Crystal & Symmetry & System & Method & Remark & Result & experimental value \\
\hline
monoclinic WO3 & P21/c & -3% uniaxial strain along [100] & DFT-PBEsol & - & volume 13.5 Å³/atom & unstrained WO3 (P21/c): volume = 13.22 Å³/atom (diffraction) \\
Hg2CdZnS4 & I-42m & S vacancy & r²SCAN with HSE06 band edges & further charges may be stable & transition level above valence band (+2/0) 0.84 eV; transition level below conduction band (+2/0) 0.53 eV & - \\
Cd$_2$In$_2$Te$_5$ & #5 & - & r²SCAN+rVV10 & - & density 5.74 g/cm³; energy above competing phases 12 meV/atom; cohesive energy 2.75 eV/atom & - \\
Fe$_4$B$_3$ & #15 & +4.5% shear strain between [001] and [010] & DFT-PBEsol & - & net moment 0.88 μB/atom & - \\